First-principles data

compound; space group; case; functional; remark; result; observed
AgMn₃O₈; C2/m; -; r2SCAN+U; -; "average QTAIM charge of Ag 1.09 e; average QTAIM charge of Mn 2.02 e; average QTAIM charge of O -0.89 e"; -
La2PdAl10; I4/mmm; -; r2SCAN; -; "interband part of Im ε(ω) at a photon energy of 0.5 eV 61; interband part of Im ε(ω) at a photon energy of 0.75 eV 49; interband part of Im ε(ω) at a photon energy of 1 eV 39; interband part of Im ε(ω) at a photon energy of 1.25 eV 33; interband part of Im ε(ω) at a photon energy of 1.5 eV 35; interband part of Im ε(ω) at a photon energy of 2 eV 28"; -
chalcopyrite magnesium germanium diphosphide; -; +3% biaxial strain parallel to (001), zero out-of-plane strain; PBEsol+D3; -; electron band mass 0.37 m_0; -
Rb2NaBAs2; C2/m; -; r2SCAN+rVV10; -; "conduction-band density-of-states effective mass 0.59 m_0; Nc at 300 K 1.1e+19 cm^-3; energy separation to the next conduction band 0.50 eV; hole effective mass 1.9 m_0; density of states effective mass of holes 2.4 m_0; effective valence band density of states (300 K) 9.3e+19 cm^-3"; -
O₄SnTi; Cmmm; V_{Sn}; HSE06; By its imaginary polar vibration the perfect crystal would distort at 0 K, and these numbers are for the undistorted form; "(+2/+1) CTL below the CBM 3.16 eV; (+1/−1) CTL above the VBM 1.17 eV; (+1/−1) CTL below the CBM 2.23 eV"; -
Au₂InTe; P4/mmm; -; r2SCAN; -; formation energy per atom -0.11 eV atom⁻¹; -
LaNiO₂; P4/mmm; -; PBE+U; -; "lattice parameter along the a axis 4.056 angstrom; c 3.320 angstrom"; a = 3.958, c = 3.363 Å (infinite-layer tetragonal, 300 K, powder XRD)
CeLa₂Rb₂S₆; C2/m; -; r2SCAN+rVV10; -; "occupation n_4p per Rb atom 6.0; occupied Rb 4p band centre relative to the VBM -9.76 eV; occupation n_5d per La atom 1.7; occupation n_4f per La atom 0.2; occupied La 4f band centre relative to the VBM -0.61 eV; occupation n_5d per Ce atom 2.1"; -
stannic fluoride; I4/mmm; -; r2SCAN+rVV10; -; "E_hull 0.0 meV/atom; cohesive energy 4.08 eV atom⁻¹; ρ_calc 5.11 g/cm3; formation energy with SOC -2.668 eV atom⁻¹"; cohesive energy = 3.69 eV per atom (heats of formation), density = 4.78 g/cm³ (tetragonal), formation enthalpy = -1188 kJ/mol (298.15 K)
scheelite-type hafnium germanate; -; -; PBEsol; -; "shear modulus 96 GPa; tensile modulus 253 GPa"; -
Eu2MgH6; P-3m1; -; HSE06; -; "high-frequency dielectric constant ε∞ 5.51; refractive index n 2.35; birefringence Δn 0.080; R (below Eg) 0.162; high-frequency polarizability α∞ 14.6 Å³ per formula unit"; -
CaNiLiGa; R3m; on the lattice of SrNiLiGa; PBEsol; -; density of states N(E) averaged over approximately EF ± 0.2 eV 0.652 states/eV per atom; -
B₂Ir₂Sr; Fddd; -; HSE06+SOC; -; "Seebeck coefficient Sa of the undoped material at 300 K -15 uV/K; Seebeck coefficient Sa of the undoped material at 600 K -26 uV/K; Seebeck coefficient Sa of the undoped material at 900 K -36 uV/K; intrinsic b-axis thermopower at 300 K 10 uV/K; intrinsic b-axis thermopower at 600 K 22 uV/K; intrinsic b-axis thermopower at 900 K 33 uV/K"; -
Ag₁₀LaZn₂; Fmmm; -; r2SCAN; -; "plasma frequency 4.60 eV; √⟨v_F²⟩ 6.42 ×10⁵ m/s; figure of merit ρ0λ 16.0 ×10⁻¹⁶ Ω m²; ħω_p,min 4.05 eV; maximum plasma frequency 5.20 eV; figure of merit ρλ along the optimal transport axis 13.2 ×10⁻¹⁶ Ω m²"; -
N₂SnZr; R3m; -; HSE06; -; "calculated direct band gap 2.47 eV; bandgap calculated with spin–orbit coupling (SOC) 1.45 eV"; -
GaN(000-1) with a VCoSi overlayer; -; -; r2SCAN; -; areal energy density of the interface 2.48 J m-2; -